Calculated properties

* SrN in C2/m: DFT (r2SCAN) phonon contribution to the Helmholtz free energy (T = 50 K) 48 meV atom⁻¹, phonon contribution to the Helmholtz free energy (T = 100 K) 45 meV atom⁻¹, phonon contribution to the Helmholtz free energy (T = 200 K) 29 meV atom⁻¹, phonon contribution to the Helmholtz free energy (T = 600 K) -112 meV atom⁻¹, phonon contribution to the Helmholtz free energy (T = 1000 K) -325 meV atom⁻¹
* 2H-MoS2 in P63/mmc, N on S's site next to Ta on Mo's site: hybrid DFT (HSE06) pairing energy for Fermi level at the valence band maximum (energy released on pairing) 0.35 eV, pairing energy for Fermi level in the middle of the gap (energy released on pairing) -0.37 eV, pairing energy for Fermi level at the conduction band minimum (energy released on pairing) -0.47 eV, pairing energy for neutral pair from neutral constituents (energy released on pairing) 0.35 eV
* Mg2Au4Al3 in Cmce: DFT (r2SCAN) Au-5d N(EF) per eV per Au atom 0.071, Al-3p N(EF) per eV per Al atom 0.39
* CaZn10Ga2 in Fmmm: DFT (r2SCAN) ħω_p 5.81 eV, Fermi velocity vF (rms) 9.55 ×10⁵ m/s, figure of merit ρ0λ 15.1 ×10⁻¹⁶ Ω m², lowest plasma frequency ωp 5.09 eV, largest intraband plasma frequency 6.94 eV, resistivity × MFP along the best axis 11.3 ×10⁻¹⁶ Ω m²
* CaAl2Se4 in I-4: DFT-PBEsol electron effective mass 0.24 m_0
* Sr2Pt3LiSb4 in P-4m2: DFT (r2SCAN) unit-cell parameter a 4.648 Å, lattice constant c 10.92 Å, D_calc 8.826 g/cm³, ⟨dNN⟩ 2.849 Å
* Fe3NiRh6 in P2_1/m: DFT (r2SCAN) closest Ni–Rh contact distance 2.53 Å, closest Fe–Rh contact distance 2.55 Å, NN Rh–Rh separation 2.61 Å
* Ru6Al5P in Immm, (001)-oriented surface, 18.8 Å thick film: DFT-PBEsol surface formation energy 2.50 J/m²
* C8H9NOS in P-1: r²SCAN+rVV10 shifted to the HSE06 gap direct absorption onset at α = 1 μm⁻¹ 4.51 eV, calculated optical absorption onset relative to Eg 0.04 eV, direct absorption onset at α = 10 μm⁻¹ 4.69 eV, linear absorption coefficient (direct transitions, 589 nm) 0.00 per μm, ideal solar cell efficiency η (thickness L = 0.5 μm, direct absorption) 0.0 %
* Ir8Cu in I4/mmm: GFN1-xTB (tight binding) GH 64.27 GPa, isotropic Young's modulus in the Voigt–Reuss–Hill (VRH) scheme 171.1 GPa, elastic stiffness coefficient c11 275.1 GPa, elastic stiffness coefficient c12 119.5 GPa, elastic stiffness coefficient c13 114.1 GPa, elastic stiffness coefficient c33 274.0 GPa
* BeSiN2 in P41212: hybrid DFT (HSE06) mean atomic volume 8.6 Å³/atom; vs measured: BeSiN2 (Pna21): volume = 8.36 Å³/atom (diffraction)
* Ta14NbRu in Cmmm: DFT (r2SCAN) magnitude of the Ru quadrupole coupling constant 19.0 MHz, highest-frequency Ru NQR line 5.35 MHz
* MgAl2Se4 in I-42m, phosphorus-for-selenium substitution, 1 out of 20: r²SCAN+D4 M_tot per cell 1 Bohr magnetons, largest on-site spin moment 0.462 Bohr magnetons
* RbBa(NH2)3 in C2/c: DFT (r2SCAN) electron mass 3° off the ab-plane normal 0.42 m_0, electron effective mass along a direction 3° from [100] 0.48 m_0, effective mass of electrons along the crystallographic b axis 0.53 m_0
* ZnN6 in C2: MS1 calculated bandgap energy 4.00 eV
* Sr2Pt3Sn in R-3m: DFT (r2SCAN) closest Pt–Sn contact distance 2.77 Å, closest Sr–Pt contact distance 3.24 Å